DFT results

DFT (r2SCAN) gives Ca3Pt2Zn9 (Immm) a formation energy relative to the convex hull of 39 meV per atom, a cohesive energy of the solid of 2.67 eV/atom, a N(E_F) of 0.39 per eV per atom, a band-structure Sommerfeld coefficient γ_band of 12.9 mJ/(mol K²), a density ρ of 7.29 g cm⁻³ and an E_form (SOC) of -0.456 eV/atom.

DFT (r2SCAN) gives NiPt (I4/mmm, tetragonal) a formation energy relative to the convex hull of 51 meV per atom, a cohesive energy of the solid of 5.25 eV/atom, a N(E_F) of 0.83 per eV per atom, a band-structure Sommerfeld coefficient γ_band of 3.92 mJ/(mol K²), a density ρ of 16.03 g cm⁻³ and an E_form (SOC) of -0.074 eV/atom. Experimentally, NiPt (P4/mmm) has a formation enthalpy of -19 kJ/mol, or -0.096 eV/atom (298 K, calorimetry). Experimentally, Pt0.5Ni0.5 (alloy, disordered fcc, Fm-3m) has a Sommerfeld coefficient of 12.81 mJ/(mol K²) (polycrystal, disordered, low-temperature specific heat).

DFT (r2SCAN) gives Sr2Pd6Ge3 (P-62m) a formation energy relative to the convex hull of 70 meV per atom, a cohesive energy of the solid of 4.25 eV/atom, a N(E_F) of 0.38 per eV per atom, a band-structure Sommerfeld coefficient γ_band of 9.9 mJ/(mol K²) and a density ρ of 8.02 g cm⁻³.

DFT (r2SCAN) predicts that AlPdPtY (P6_3mc, hexagonal) has a formation energy relative to the convex hull of 12 meV per atom, a cohesive energy of the solid of 5.51 eV/atom, a N(E_F) of 0.51 per eV per atom, a band-structure Sommerfeld coefficient γ_band of 4.84 mJ/(mol K²), a density ρ of 9.28 g cm⁻³ and an E_form (SOC) of -1.123 eV/atom.

DFT (r2SCAN) gives Ba2InRhSr6 (Fm-3m, cubic) a formation energy relative to the convex hull of 87 meV per atom, a cohesive energy of the solid of 2.42 eV/atom, a N(E_F) of 0.76 per eV per atom, a band-structure Sommerfeld coefficient γ_band of 17.8 mJ/(mol K²) and a density ρ of 3.33 g cm⁻³.

DFT (r2SCAN) gives CrNiPd2 (P4/mmm, tetragonal) a formation energy relative to the convex hull of 57 meV per atom, a cohesive energy of the solid of 4.15 eV/atom, a N(E_F) of 0.99 per eV per atom, a band-structure Sommerfeld coefficient γ_band of 9.28 mJ/(mol K²) and a density ρ of 9.82 g cm⁻³.

DFT (r2SCAN) predicts that V (vanadium) (Pmma, orthorhombic) has a formation energy relative to the convex hull of 74 meV per atom, a cohesive energy of the solid of 4.60 eV/atom, a N(E_F) of 1.21 per eV per atom, a band-structure Sommerfeld coefficient γ_band of 2.86 mJ/(mol K²) and a density ρ of 6.32 g cm⁻³. In the lab, V (Im-3m) shows a cohesive energy of 5.3 eV per atom (0 K), a Sommerfeld coefficient of 9.82 mJ/(mol K²) and a density of 6100 kg/m³ (at STP).

DFT (r2SCAN) gives Sr2NiGa7 (P-4m2) a formation energy relative to the convex hull of 68 meV per atom, a cohesive energy of the solid of 3.26 eV/atom, a N(E_F) of 0.36 per eV per atom, a band-structure Sommerfeld coefficient γ_band of 8.5 mJ/(mol K²) and a density ρ of 6.02 g cm⁻³.

DFT (r2SCAN) predicts that Al3Si2Tb2 (C2/m, monoclinic) has a formation energy relative to the convex hull of 4 meV per atom, a N(E_F) of 0.28 per eV per atom, a band-structure Sommerfeld coefficient γ_band of 4.55 mJ/(mol K²) and a density ρ of 5.66 g cm⁻³.

DFT (r2SCAN) predicts that Pd2Ti4Zn (R-3m, rhombohedral) has a formation energy relative to the convex hull of 54 meV per atom, a cohesive energy of the solid of 4.45 eV/atom, a N(E_F) of 0.59 per eV per atom, a band-structure Sommerfeld coefficient γ_band of 9.80 mJ/(mol K²) and a density ρ of 7.17 g cm⁻³.

DFT (r2SCAN) gives Ba4Hg3In (I4/mmm, tetragonal) a formation energy relative to the convex hull of 11 meV per atom, a cohesive energy of the solid of 2.07 eV/atom, a N(E_F) of 0.71 per eV per atom, a band-structure Sommerfeld coefficient γ_band of 13.36 mJ/(mol K²), a density ρ of 7.13 g cm⁻³ and an E_form (SOC) of -0.613 eV/atom.

DFT (r2SCAN) gives MgNi3Sn4Sr2 (P-4m2, tetragonal) a formation energy relative to the convex hull of 75 meV per atom, a cohesive energy of the solid of 3.62 eV/atom, a N(E_F) of 0.51 per eV per atom, a band-structure Sommerfeld coefficient γ_band of 11.9 mJ/(mol K²), a density ρ of 6.39 g cm⁻³ and an E_form (SOC) of -0.395 eV/atom.

DFT (r2SCAN) predicts that CoNi2PdSc4 (R-3m, rhombohedral) has a formation energy relative to the convex hull of 25 meV per atom, a cohesive energy of the solid of 4.81 eV/atom, a N(E_F) of 0.49 per eV per atom, a band-structure Sommerfeld coefficient γ_band of 9.12 mJ/(mol K²) and a density ρ of 5.91 g cm⁻³.

DFT (r2SCAN) predicts that CuIn8Sc2 (P4/mmm, tetragonal) has a formation energy relative to the convex hull of 25 meV per atom, a cohesive energy of the solid of 3.12 eV/atom, a N(E_F) of 0.39 per eV per atom, a band-structure Sommerfeld coefficient γ_band of 10.0 mJ/(mol K²) and a density ρ of 7.27 g cm⁻³.

DFT (r2SCAN) gives Au3La (Fm-3m, cubic) a formation energy relative to the convex hull of 69 meV per atom, a cohesive energy of the solid of 4.25 eV/atom, a N(E_F) of 0.25 per eV per atom, a band-structure Sommerfeld coefficient γ_band of 2.36 mJ/(mol K²), a density ρ of 13.53 g cm⁻³ and an E_form (SOC) of -0.682 eV/atom.

r2SCAN+rVV10 gives IrLa4S2Te (P2/m, monoclinic) a formation energy relative to the convex hull of 86 meV per atom, a cohesive energy of the solid of 5.95 eV/atom, a N(E_F) of 0.63 per eV per atom, a band-structure Sommerfeld coefficient γ_band of 11.92 mJ/(mol K²), a density ρ of 6.94 g cm⁻³ and an E_form (SOC) of -1.793 eV/atom.

DFT (r2SCAN) predicts that Au4In3Ga4 (Immm) has a formation energy relative to the convex hull of 99 meV per atom, a cohesive energy of the solid of 3.10 eV/atom, a N(E_F) of 0.34 per eV per atom, a band-structure Sommerfeld coefficient γ_band of 8.7 mJ/(mol K²), a density ρ of 10.62 g cm⁻³ and an E_form (SOC) of -0.178 eV/atom.

r2SCAN+rVV10 predicts that S2Se4VW2 (P3m1, trigonal) has a formation energy relative to the convex hull of 52 meV per atom, a cohesive energy of the solid of 5.04 eV/atom, a N(E_F) of 0.11 per eV per atom, a band-structure Sommerfeld coefficient γ_band of 2.34 mJ/(mol K²), a density ρ of 7.27 g cm⁻³ and an E_form (SOC) of -0.728 eV/atom.

DFT (r2SCAN) gives MoNbPdTi (P4mm, tetragonal) a formation energy relative to the convex hull of 54 meV per atom, a cohesive energy of the solid of 5.51 eV/atom, a N(E_F) of 0.77 per eV per atom, a band-structure Sommerfeld coefficient γ_band of 7.28 mJ/(mol K²) and a density ρ of 8.81 g cm⁻³.

DFT (r2SCAN) gives Ag4Ba3Sn4 (Immm, orthorhombic) a formation energy relative to the convex hull of 22 meV per atom, a cohesive energy of the solid of 3.28 eV/atom, a N(E_F) of 0.47 per eV per atom, a band-structure Sommerfeld coefficient γ_band of 12.3 mJ/(mol K²), a density ρ of 6.62 g cm⁻³ and an E_form (SOC) of -0.500 eV/atom.

DFT (r2SCAN) gives CTaZr (P3m1, trigonal) a formation energy relative to the convex hull of 93 meV per atom, a cohesive energy of the solid of 7.72 eV/atom, a N(E_F) of 0.55 per eV per atom, a band-structure Sommerfeld coefficient γ_band of 3.87 mJ/(mol K²), a density ρ of 10.27 g cm⁻³ and an E_form (SOC) of -0.636 eV/atom.

DFT (r2SCAN) predicts that Zn8GaAl2 (C2/m) has a formation energy relative to the convex hull of 46 meV per atom, a cohesive energy of the solid of 1.94 eV/atom, a N(E_F) of 0.28 per eV per atom, a band-structure Sommerfeld coefficient γ_band of 7.3 mJ/(mol K²) and a density ρ of 6.52 g cm⁻³.

DFT (r2SCAN) gives MgCu2-type Ni2Y a formation energy relative to the convex hull of 5 meV per atom, a cohesive energy of the solid of 4.84 eV/atom, a N(E_F) of 0.39 per eV per atom, a band-structure Sommerfeld coefficient γ_band of 2.76 mJ/(mol K²) and a density ρ of 7.59 g cm⁻³.

DFT (r2SCAN) predicts that Ag2In2LaMg2 (R-3m, rhombohedral) has a formation energy relative to the convex hull of 72 meV per atom, a cohesive energy of the solid of 2.89 eV/atom, a N(E_F) of 0.49 per eV per atom, a band-structure Sommerfeld coefficient γ_band of 8.05 mJ/(mol K²) and a density ρ of 6.38 g cm⁻³.

DFT (r2SCAN) predicts that LaMgPt2P2 (P-3m1) has a formation energy relative to the convex hull of 45 meV per atom, a cohesive energy of the solid of 5.12 eV/atom, a N(E_F) of 0.20 per eV per atom, a band-structure Sommerfeld coefficient γ_band of 2.88 mJ/(mol K²), a density ρ of 9.03 g cm⁻³ and an E_form (SOC) of -1.141 eV/atom.

DFT (r2SCAN) predicts that Pd2CuGe4 (R-3m) has a formation energy relative to the convex hull of 141 meV per atom, a cohesive energy of the solid of 4.04 eV/atom, a N(E_F) of 0.34 per eV per atom, a band-structure Sommerfeld coefficient γ_band of 5.53 mJ/(mol K²) and a density ρ of 7.92 g cm⁻³.

DFT (r2SCAN) predicts that Al2CuPtY (I4mm, tetragonal) has a formation energy relative to the convex hull of 65 meV per atom, a cohesive energy of the solid of 5.00 eV/atom, a N(E_F) of 0.53 per eV per atom, a band-structure Sommerfeld coefficient γ_band of 6.25 mJ/(mol K²), a density ρ of 7.51 g cm⁻³ and an E_form (SOC) of -0.816 eV/atom.

DFT (r2SCAN) gives Ga2Nb2W (P4/mbm, tetragonal) a formation energy relative to the convex hull of 50 meV per atom, a cohesive energy of the solid of 5.59 eV/atom, a N(E_F) of 0.31 per eV per atom, a band-structure Sommerfeld coefficient γ_band of 3.65 mJ/(mol K²), a density ρ of 10.52 g cm⁻³ and an E_form (SOC) of -0.287 eV/atom.

DFT (r2SCAN) predicts that AlCu2Pt3 (Cmmm, orthorhombic) has a formation energy relative to the convex hull of 0.0 meV per atom, a cohesive energy of the solid of 5.31 eV/atom, a N(E_F) of 0.31 per eV per atom, a band-structure Sommerfeld coefficient γ_band of 4.38 mJ/(mol K²), a density ρ of 14.98 g cm⁻³ and an E_form (SOC) of -0.548 eV/atom.

DFT (r2SCAN) gives AuCa2CuN (P4/mmm, tetragonal) a formation energy relative to the convex hull of 62 meV per atom, a cohesive energy of the solid of 3.93 eV/atom, a N(E_F) of 0.42 per eV per atom, a band-structure Sommerfeld coefficient γ_band of 4.95 mJ/(mol K²), a density ρ of 6.42 g cm⁻³ and an E_form (SOC) of -0.676 eV/atom.

DFT (r2SCAN) gives Ba2Pd5Pt5 (Pmmm) a formation energy relative to the convex hull of 1 meV per atom, a cohesive energy of the solid of 4.93 eV/atom, a N(E_F) of 0.66 per eV per atom, a band-structure Sommerfeld coefficient γ_band of 18.6 mJ/(mol K²), a density ρ of 12.85 g cm⁻³ and an E_form (SOC) of -0.496 eV/atom.

DFT (r2SCAN) gives CaLiSi2 (Pnma, orthorhombic) a formation energy relative to the convex hull of 0.0 meV per atom, a cohesive energy of the solid of 3.70 eV/atom, a N(E_F) of 0.35 per eV per atom, a band-structure Sommerfeld coefficient γ_band of 3.28 mJ/(mol K²) and a density ρ of 2.13 g cm⁻³.